DFT results

Cd2Zn2S3Te [Pm], neutral S vacancy (site 1 of 3), 32-atom cell, from the pure elements; DFT-r2SCAN; formation enthalpy 3.5 eV
Tb₉Sb₅O₅ [P4/n, tetragonal]; DFT-r2SCAN; V/N 23 Å³/atom; vs experimental value: volume = 22.62 Å³/atom (296 K, diffraction)
MgBr₂(0001) [P-3m1] deposited on MoS₂(0001) [R3m], coincidence cell 2; r2SCAN+rVV10; work of separation per unit area 0.227 J/m2; shortest interatomic distance across the interface 3.50 angstrom; interface dipole -0.0693 eV
Ca₂Cu₃InGa₄ [P-4m2, tetragonal]; DFT-r2SCAN; (ρλ)_max (worst transport axis) 17.1 ×10⁻¹⁶ Ω m²
(10-12)-oriented LiBaP surface [P6₃/mmc, hexagonal]; DFT-r2SCAN; surface energy γ 0.6 J/m2
WSi₂/GaP(110); r2SCAN with HSE06 band edges (remark: this method failed a lab check: a barrier's change between two contacts on one III–V crystal; this method failed a lab check: a barrier's change between two nitrides or other such compounds on Si or Ge); ΦBn 1.14 eV; ΦBp 1.09 eV
Ti3AlC [Pm-3m], dilute Cu solute; DFT-r2SCAN (remark: it replaces Al; with a chemical potential of -0.95 eV for the replaced atom); heat of solution with respect to the pure elemental solute 0.01 eV
Hf₂Pt₃Si₄ [P-3m1, trigonal]; PET-OMat-S (machine-learned potential); ΔHf -0.6 eV per atom
UO2Cl2·H2O [P21/m]; r2SCAN shifted to the HSE06 gap + SOC; refractive index at 589 nm at 27° to the c axis 1.75; refractive index at 589 nm in a direction 18° from the a axis 1.78; index of refraction for b-polarized light (589 nm) 1.85; vs experimental value: UO2Cl2(H2O) (phase not stated): refractive index = 1.7 (at 589 nm, greatest principal value)
PdRh₃Ni₄As₂P₂ [Amm2, orthorhombic]; DFT-r2SCAN; V/N 13 Å³/atom
MgZnNiF₆ [P-31c, trigonal]; r2SCAN+U; Bader volume averaged over Mg sites 4.4 Å^3; Bader volume averaged over Zn sites 8.5 Å^3; Bader volume averaged over Ni sites 9.0 Å^3; Bader volume averaged over F sites 12.7 Å^3
TiTaAu [P4/nmm, tetragonal]; SevenNet-0 (machine-learned potential) (remark: without LO-TO splitting); maximum zone-center phonon frequency (no LO-TO splitting) 224 1/cm
Sr₆MgZn₅ [Cmmm, orthorhombic]; DFT-r2SCAN; plasma energy 3.99 eV; rms Fermi velocity ⟨v_F²⟩^(1/2) 5.06 ×10⁵ m/s; ρλ 17.6 ×10⁻¹⁶ Ω m²; minimum unscreened plasma frequency 3.93 eV; maximum plasma frequency 4.07 eV; figure of merit ρλ along the optimal transport axis 17.2 ×10⁻¹⁶ Ω m²
InAlTe₃ [Cc, monoclinic]; r2SCAN and r2SCAN+rVV10; largest linear electro-optic coefficient 17.0 pm/V; maximum n³r 431 pm/V; largest n³r divided by the dielectric constant along the field 32.7 pm/V
LiBa2B5O10 [P21/m], (001) surface; DFT-r2SCAN; surface IP 5.9 eV
Ru₁₃Sn₃ [Pm-3m, cubic]; DFT-PBEsol; calculated Eg 0.0 eV